{"compound": "Ta2PdSe7", "space_group": "C2/m, monoclinic", "method": "r2SCAN+rVV10", "resistivity–mean free path product along the worst axis [×10⁻¹⁶ Ω m²]": 570}
{"compound": "AcS2", "space_group": "P21/c, monoclinic", "method": "r2SCAN+rVV10", "enthalpy of formation [eV atom⁻¹]": -2.20}
{"compound": "Ti3Co2Sn3", "space_group": "P-62m, hexagonal", "method": "r2SCAN meta-GGA", "compression modulus [GPa]": 118}
{"compound": "Ag3Al5", "space_group": "P4mm, tetragonal", "system": "neutral Al_Ag (site 2 of 3), 32-site supercell", "method": "r2SCAN meta-GGA", "density of states within about 0.4 eV of the Fermi energy [states/eV per atom]": 0.312}
{"compound": "Ba2HfSe2S2", "space_group": "I4/mmm, tetragonal", "system": "p-type conduction", "method": "r2SCAN + SOC", "remark": "The undoped crystal's own electrons and holes change the coefficient by 10 μV/K or more up to 10¹⁹ per cm³ at 900 K, and the second set's often at heavier doping and lower temperature too. Those values hang on the gap, and on giving electrons and holes the same relaxation time. r2SCAN usually makes a gap too narrow. HSE06 gives these bands a gap of 1.27 eV", "Seebeck coefficient at 900 K and a carrier concentration of 1e+19 cm⁻³ [uV/K]": 518, "Seebeck coefficient at 900 K and a carrier concentration of 1e+20 cm⁻³ [uV/K]": 344, "Seebeck coefficient at 900 K and a carrier concentration of 1e+21 cm⁻³ [uV/K]": 166}
{"compound": "NaLaCdCl6", "space_group": "P-31c, trigonal", "method": "r2SCAN+rVV10", "EFG tensor eigenvalue Vzz for Na [×10²¹ V/m²]": 0.089, "sodium electric field gradient (EFG) asymmetry parameter": 0.00, "Na quadrupolar coupling magnitude [MHz]": 0.224, "highest zero-field quadrupole resonance frequency of the Na nuclei [MHz]": 0.112, "EFG tensor eigenvalue Vzz for La [×10²¹ V/m²]": 4.90, "lanthanum electric field gradient (EFG) asymmetry parameter": 0.00}
{"compound": "Cu2CdGeTe2Se2", "space_group": "C2, monoclinic", "system": "In_Cd", "method": "HSE06 hybrid DFT", "E(+/0) - E_VBM [eV]": 0.79, "E_CBM - E(+/0) [eV]": 0.00}
{"compound": "yttrium palladium borocarbide", "space_group": "I4/mmm, tetragonal", "method": "r2SCAN meta-GGA", "Drude plasma frequency [eV]": 4.96, "√⟨v_F²⟩ [×10⁵ m/s]": 4.96, "product of electrical resistivity ρ and carrier mean free path λ [×10⁻¹⁶ Ω m²]": 11.1, "smallest principal plasma frequency [eV]": 4.88, "Drude plasma energy (maximum over directions) [eV]": 5.11, "resistivity × MFP along the best axis [×10⁻¹⁶ Ω m²]": 10.8}
{"compound": "Fr2YbBr4", "space_group": "I4/mmm, tetragonal", "method": "r2SCAN+rVV10", "Pugh's ductility index (B/G)": 2.66, "P-wave velocity VP [km s⁻¹]": 2.28, "shear wave velocity [km s⁻¹]": 1.14, "average sound velocity [km s⁻¹]": 1.28, "Debye temp. [K]": 110, "κL,min [W/(m K)]": 0.21}
{"compound": "sodium monouranate", "space_group": "P4/mmm, tetragonal", "expt.": "Na2UO4 (Pccn): volume = 14.49 Å³/atom (diffraction)", "method": "r2SCAN+rVV10", "mean atomic volume [A^3/atom]": 16.9}
{"compound": "MgSc4Co5", "space_group": "P4/mmm", "method": "GGA-PBEsol", "mean atomic volume [A^3/atom]": 14.3}
{"compound": "Si4AsN3O2", "space_group": "Cc, monoclinic", "system": "ordered, space group P1, 31% unlike pairs", "method": "SCAN", "remark": "doubtful: it includes the strain energy of another functional's geometry", "enthalpy of formation [eV atom⁻¹]": -1.48}
{"compound": "Cu2Al2TeS3", "space_group": "C2, monoclinic", "method": "r2SCAN meta-GGA", "electron–LO-phonon coupling constant αe": 0.307, "electron polaron stabilization energy [meV]": 15, "effective mass of the electron polaron [m0]": 0.29, "hole Fröhlich coupling constant": 0.521, "hole-polaron binding energy Eb [meV]": 26, "mean energy of the longitudinal polar phonons [meV]": 49}
{"compound": "NiGeF6", "space_group": "R-3, rhombohedral", "method": "r2SCAN+U", "mean atomic volume [A^3/atom]": 11.5}
{"compound": "PtTiGeSi", "space_group": "Pmn21, orthorhombic", "method": "GGA-PBEsol", "Debye temperature ΘD from the average sound velocity [K]": 360.4}
{"compound": "monoclinic HfO2", "space_group": "P21/c", "system": "N on O's site next to interstitial Cu", "method": "r2SCAN meta-GGA", "metastable E(4+/3+) - E_VBM [eV]": 0.16, "metastable E(3+/2+) - E_VBM [eV]": 0.41, "metastable E(0/-) - E_VBM [eV]": 4.66}
{"compound": "SrGeF6", "space_group": "Fm-3m", "method": "HSE06 hybrid DFT", "calculated minimum direct energy gap [eV]": 8.69, "calculated energy gap including spin-orbit interaction [eV]": 8.68}
{"compound": "ZrAl3-type Pd3In", "space_group": "I4/mmm, tetragonal", "method": "r2SCAN + SOC", "remark": "The undoped crystal's own electrons and holes change the coefficient by 10 μV/K or more up to 10²¹ per cm³ at 300 K, up to 10²¹ at 600 K and up to 10²¹ at 900 K, and the second set's often at heavier doping and lower temperature too. Those values, of which some even have their sign reversed, hang on the overlap, and on giving electrons and holes the same relaxation time", "intrinsic conductivity normalised by the relaxation time τ at 300 K [×10¹⁸ per Ω m s]": 200, "intrinsic conductivity normalised by the relaxation time τ at 600 K [×10¹⁸ per Ω m s]": 200, "intrinsic conductivity normalised by the relaxation time τ at 900 K [×10¹⁸ per Ω m s]": 200}
{"compound": "amorphous Ga50Si30W20 oxide", "method": "r2SCAN+rVV10", "remark": "a learned potential made the glass", "Cahill minimum lattice thermal conductivity at 300 K [W/(m K)]": 0.74, "Cahill-Pohl lower limit to the thermal conductivity at high T [W/(m K)]": 0.80, "speed of sound (longitudinal) [km s⁻¹]": 3.99, "S-wave velocity [km s⁻¹]": 2.27}
{"compound": "C14H12F12I2N2", "space_group": "P-1, triclinic", "method": "r2SCAN+rVV10", "per-atom electron population of the occupied I(5p) states": 4.8, "mean energy of the filled iodine 5p states measured from the valence band edge [eV]": -0.70, "per-atom electron population of the occupied F(2p) states": 5.2, "mean energy of the filled fluorine 2p states measured from the valence band edge [eV]": -6.04}
{"compound": "KErS2", "space_group": "R-3m", "method": "r2SCAN+rVV10", "specific heat at constant volume at 298 K [J/g·K]": 0.345}
{"compound": "Ca5PdGa2", "space_group": "I4/mcm, tetragonal", "method": "r2SCAN meta-GGA", "real relative permittivity (n² − k²) at 633 nm": -8.1, "imaginary relative permittivity (2nk) at 633 nm": 14}
{"compound": "paratellurite (tellurium dioxide)", "system": "Sn_Te", "method": "DD-RSH-CAM", "remark": "further charges may be stable", "ZPL for capture of a valence-band hole (initial charge state -1) [eV]": 2.68, "reorganisation energy λ for hole capture by a centre of charge -1 [eV]": 1.25, "mean phonon energy Eph for capture of a hole by the -1 charge state [meV]": 55, "lower bound on the electron–phonon coupling strength (Huang–Rhys S) for hole capture at defect charge -1": 22.7, "ΔEb (classical, nonradiative hole capture, q = -1) [eV]": 0.41, "emission peak energy for radiative hole capture in charge state -1 [eV]": 1.43}
{"compound": "TlPb2MnCl8", "space_group": "P2/m", "method": "HSE06 hybrid DFT", "magnitude of the largest Mn magnetic moment within atomic spheres [Bohr magnetons]": 4.49, "magnitude of the largest Tl magnetic moment within atomic spheres [Bohr magnetons]": 0.28}
{"compound": "Heusler ScNi2Sn", "space_group": "Fm-3m", "method": "r2SCAN meta-GGA", "λep": 0.49, "partial λ of the lowest three phonon branches relative to λ_tot [%]": 56, "Tc [K]": 0.85, "superconducting Tc from anisotropic theory [K]": 1.0, "Tc (McMillan) [K]": 0.94, "Tc (Allen-Dynes) [K]": 0.96}
{"compound": "La5Ru2Ag2", "space_group": "Cmce, orthorhombic", "method": "r2SCAN meta-GGA", "mean Bader atomic volume of lanthanum [Å^3]": 24.6, "mean Bader atomic volume of ruthenium [Å^3]": 27.4, "mean Bader atomic volume of silver [Å^3]": 34.4}
{"compound": "TlCu2ZrF8", "space_group": "C2/m, monoclinic", "method": "r2SCAN+U", "calculated band gap Eg [eV]": 0.00}
{"compound": "Sc2Cu", "space_group": "Cmcm", "method": "r2SCAN meta-GGA", "Drude plasma frequency [eV]": 3.37, "√⟨v_F²⟩ [×10⁵ m/s]": 2.99, "product of electrical resistivity ρ and carrier mean free path λ [×10⁻¹⁶ Ω m²]": 13.7, "smallest principal plasma frequency [eV]": 2.65, "Drude plasma energy (maximum over directions) [eV]": 3.86, "resistivity × MFP along the best axis [×10⁻¹⁶ Ω m²]": 11.9}
{"compound": "YNbC2", "space_group": "Pnma", "method": "r2SCAN meta-GGA", "resistivity–mean free path product along the worst axis [×10⁻¹⁶ Ω m²]": 33.3}
{"compound": "(1 0 0)-oriented BaNiGe surface", "space_group": "P4/nmm, tetragonal", "system": "film thickness 10.3 Å", "method": "BEEF-vdW", "remark": "doubtful: it includes the strain energy of another functional's geometry", "E_surf [J m-2]": 0.64}
{"compound": "(ClO2)GeF5", "space_group": "C2221, orthorhombic", "method": "r2SCAN+rVV10 and r2SCAN", "frequency of the strongest IR mode [cm-1]": 714, "intensity of the strongest IR band [km/mol]": 168, "infrared intensity sum [km/mol]": 2217, "maximum polar-mode LO frequency ωLO [cm-1]": 1369}
{"compound": "LiLa3SnS7", "space_group": "P63, hexagonal", "method": "r2SCAN meta-GGA", "basal-plane hole effective mass [m0]": 1.9, "m*h,∥c [m0]": 0.48}